hexagonal lanthanum chloride by PET-OMAD-S (machine-learned potential) → elastic stiffness constant C44 14.68 GPa, Poisson's ratio ν_H in the Hill approximation 0.275, longitudinal sound speed in the polycrystalline material 3.396 km/s, transverse sound velocity v_t of the polycrystalline aggregate 1.893 km/s, θ_D^el 208.4 K; vs observed: Debye temperature = 239 K (calorimetric, relaxation calorimetry)
CuZrIO6 (space group P312, no. 149) by HSE06+D3 → theoretical lowest direct bandgap 1.47 eV, mass density 5.24 g/cm³, ΔE vs. competing phases 342 meV atom⁻¹
CoCl2·2H2O (space group C2/m, no. 12) by r²SCAN → ΔE_f -1.1 eV per atom; vs observed: formation enthalpy = -220.6 kcal/mol for CoCl2(H2O)2 (298.15 K)
CaGeN (space group P4/nmm, no. 129) by r²SCAN+rVV10, from the optical spectrum → intraband plasma energy ħω_p 5.63 eV
LiRuIn2 (space group Fm-3m, no. 225) by linear response in PBEsol → EPC constant λ 0.31
InGaN2 (space group R3m, no. 160), uniaxially strained by +0.5% along [0001] by PET-OMAD-S (machine-learned potential) → cell volume per atom 13 Å^3/atom
NaCo2(PO4)2 (space group P1) by r²SCAN → largest site-resolved magnetic moment 2.78 Bohr magnetons, J_s 0.00 T, min(E_non-FM) − E_FM -4 meV per magnetic atom
zinc telluride (ZnTe) by LAK → directionally averaged hole effective mass (harmonic mean) 0.235 m₀; vs observed: hole mass = 0.65 m_e (298 K)
Rb3ZnP2H (space group Cm, no. 8) by r²SCAN → net spin moment 0.0 μ_B/atom
LiCaAg (space group Pnma, no. 62) by PBEsol → mass density 3.74 g/cm³, electronic density of states at the Fermi level N(E_F) 0.46 per eV per atom
Ti3Ga2 (space group P4/mbm, no. 127) by r²SCAN → mass density 5.71 g/cm³, ΔE vs. competing phases 40 meV atom⁻¹, E_coh 4.42 eV per atom, electronic density of states at the Fermi level N(E_F) 0.62 per eV per atom
Lu(BF4)F2 (space group P-42m) by r²SCAN → cell volume per atom 14 Å^3/atom
Zr2Mo2CN (space group I-4m2, no. 119) by PBEsol → cell volume per atom 14 Å^3/atom
Zr5Ge2Te4 (space group R-3m, no. 166) by PBE → mass density 6.76 g/cm³, ΔE vs. competing phases 51 meV atom⁻¹, E_coh 5.21 eV per atom, electronic density of states at the Fermi level N(E_F) 0.65 per eV per atom
BaSrNBr (space group R3m, no. 160), uniaxially strained by +2.4% along [0001] by PET-MAD-S 1.6 (machine-learned potential) → cell volume per atom 27 Å^3/atom
MgB4 (space group Pnma) by r²SCAN → mass density 2.53 g/cm³, ΔE vs. competing phases -7 meV atom⁻¹, E_coh 5.47 eV per atom; vs observed: density = 2.495 g/cm³ (pycnometry)
(PCl3)(P4O9) (space group Cm) by r²SCAN+D4 → mass density 2.13 g/cm³, ΔE vs. competing phases 54 meV atom⁻¹
BaAlGeH (space group P3m1) by MS2 → ΔE_f -0.6 eV per atom
Rb4Ta3SbO12 (space group R3m, no. 160) by r²SCAN → net spin moment 0.0 μ_B/atom
Fe2P-type Mn2P (space group P-62m) by r²SCAN → mass density 6.37 g/cm³, E_coh 3.82 eV per atom; vs observed: density = 6.333 g/cm³ (X-ray)
MoSi2-type FeAl2 by r²SCAN → net spin moment 0.0 μ_B/atom
Nb2CSn MAX phase by PET-OMat-S (machine-learned potential) → ΔE_f -0.5 eV per atom
Li4SrP2 (space group R-3m, no. 166) by r²SCAN+rVV10 → theoretical Kane parameter E_p for the transition across the lowest direct bandgap 0.37 eV, theoretical optical absorption edge minus bandgap 1.10 eV
Nd6O8(O2) (space group C2/m) by HSE06 (remark: 4f levels left out) → theoretical band gap 5.3 eV
RbCuTe (space group P6_3/mmc, no. 194) by PBEsol, quasi-harmonic to first order → orientationally averaged linear TEC α at room temperature (GGA-PBEsol) 21.4 10⁻⁶/K, Grüneisen γ (PBEsol, 300 K) 1.38
LiAlGeO4 (space group I-4, no. 82) by PBEsol → bulk modulus B_0 60 GPa
SrScSi4 (space group I-4m2) by PBEsol → N(E) within ~0.4 eV of E_F 0.376 states/eV per atom
C2HO2NS2 (space group P2_1/c, no. 14) by r²SCAN+D4 → ΔE_f -0.5 eV per atom
alpha-titanium nitride iodide, atomically thin sheet, layer count 1 by PET-MAD-S 1.6+D3(BJ) (machine-learned potential) → cleavage energy E_cl 0.4 J/m^2
Mn4CoGa (space group Imm2, no. 44) by r²SCAN (remark: the magnetic order is undecided) → largest site-resolved magnetic moment 3.73 Bohr magnetons, J_s 0.71 T, absolute DOS spin polarization at E_F 30 %, min(E_non-FM) − E_FM -130 meV per magnetic atom
CaMg2Sb2 (space group P-3m1, no. 164) by r²SCAN+rVV10 → net spin moment 0.0 μ_B/atom
Zr2CuHg (space group Fm-3m) by r²SCAN → ΔE_f -0.1 eV per atom